When GdO [Fm$\bar{3}$m, cubic] is calculated with GGA-PBE, the formation enthalpy is -2.80 eV per atom. We ran r2SCAN+D4 on BiF$_{5}$ [I4/mcm, tetragonal] and found that its V/N is 11.1 Å3/atom. In the lab, BiF5 (I4/m) shows a volume of 15.26 Å³/atom (diffraction). We ran r²SCAN on Rb$_{2}$TiNF$_{3}$ [Imm2, orthorhombic] and found that its calculated E$_{g}$^dir is 2.35 eV. When AgAlCl4 [Pmn21] is calculated with r2SCAN+rVV10, the mass per unit volume is 3.08 g/cm³ and the E$_{coh}$ per atom is 3.48 eV per atom. When CrVMoO$_{6}$ [Cmmm, orthorhombic] is calculated with r2SCAN+U, the mass per unit volume is 5.27 g/cm³ and the E$_{hull}$ (compound itself excluded from the hull) is 12 meV atom⁻¹. We ran HSE06@PBE on MgAl$_{2}$GeN$_{4}$ [I$\bar{4}$, tetragonal] and found that its calculated direct band gap is 4.385 eV. When LaYSe4 [P4mm] is calculated with optB86b-vdW, the mass per unit volume is 6.25 g/cm³, the E$_{hull}$ (compound itself excluded from the hull) is 27 meV atom⁻¹ and the electronic DOS g(E$_{F}$) is 0.16 per eV per atom. We ran LDA on a freestanding sheet of SnSSe [P$\bar{3}$m1, trigonal] (2-layer) and found that its cleaving energy is 0.19 J m⁻². When AgFe$_{2}$GaTe$_{4}$ [I$\bar{4}$2m, tetragonal] is calculated with HSE, the calculated E$_{g}$^dir is 2.00 eV. We ran r²SCAN on RhVO$_{4}$ [I4$_{1}$md, tetragonal] and found that its V/N is 10.1 Å3/atom. When cubic GaSb (P = 1 GPa) is calculated with LDA (remark: doubtful: the gap is so narrow that the bands may be inverted), the directionally averaged hole effective mass (harmonic mean) is 0.041 mₑ. In the lab, GaSb (cubic, F-43m) at ambient pressure shows a hole mass of 0.4 m_e. When NbZr$_{2}$CN$_{2}$ [P3m1, trigonal] is calculated with GGA-PBEsol, the mass per unit volume is 7.533 g/cm³, the mean nearest-neighbor separation is 2.245 Å, the unit-cell edge length a is 3.205 Å, the unit-cell edge length c is 7.816 Å and the ⟨d$_{NN}$⟩ (Nb site, 6-fold coordination) is 2.238 Å. When VTc$_{3}$O$_{8}$Cl$_{4}$ [Pm, monoclinic] is calculated with r2SCAN+rVV10, the maximum local moment m$_{max}$ is 1.27 μB, the saturation magnetization is 0.00 T, the magnitude of the spin polarisation of the Fermi-level density of states is 11 % and the magnetic energy difference ΔE = E$_{other}$ − E$_{FM}$ (lowest-energy other order) is -66.6 meV per magnetic atom. When Ti$_{3}$O$_{2}$ [Cmmm, orthorhombic] is calculated with GGA-PBE, the formation enthalpy is -2.01 eV per atom. We ran r²SCAN on KZnSn [P4/nmm, tetragonal] and found that its mass per unit volume is 4.20 g/cm³, its E$_{hull}$ (compound itself excluded from the hull) is 122 meV atom⁻¹, its E$_{coh}$ per atom is 2.01 eV per atom and its electronic DOS g(E$_{F}$) is 0.50 per eV per atom. We ran GGA-PBEsol on Ag$_{2}$Ga$_{3}$ [P$\bar{3}$m1, trigonal] (remark: without LO-TO splitting) and found that its highest phonon wavenumber at q = 0 (without LO–TO splitting) is 172 cm^-1. When RaBa$_{2}$Sb$_{2}$ [P$\bar{3}$m1, trigonal] is calculated with r²SCAN, the mass per unit volume is 5.37 g/cm³, the E$_{hull}$ (compound itself excluded from the hull) is 10 meV atom⁻¹ and the E$_{coh}$ per atom is 3.37 eV per atom. When a sheet of Mo2S3Se [Cm] (2 layers) is calculated with r2SCAN+D3(BJ), the cleaving energy is 0.47 J m⁻². We ran GGA-PBE on fluorite-type PtGa$_{2}$ (+1.12% [110]/[001] shear strain) and found that its lowest zone-center optical phonon frequency (negative if imaginary) is 154.1 cm^-1. We ran EAM (force field) on fcc Cu (P = 4.5 GPa) and found that its V/N is 11.4 Å3/atom. In the lab, Cu (Fm-3m) at ambient pressure shows a volume of 11.58 Å³/atom (diffraction). When BaSrNBr [R$\bar{3}$m, rhombohedral] is calculated with r2SCAN, of the electrons alone, at long wavelengths, the linear birefringence is 0.089 and the n is 2.201. We ran GGA-PBE on Eu$_{2}$Zn$_{2}$As$_{3}$ [C2/m, monoclinic] and found that its net magnetization is 1.98 μB per atom. When EuMnSbH [P4/nmm, tetragonal] is calculated with r²SCAN, the V/N is 20.1 Å3/atom. When the (11-20) surface of CuInO2 [P3m1] (5.1 Å film) is calculated with GGA-PBEsol, the electron work function is 4.76 eV.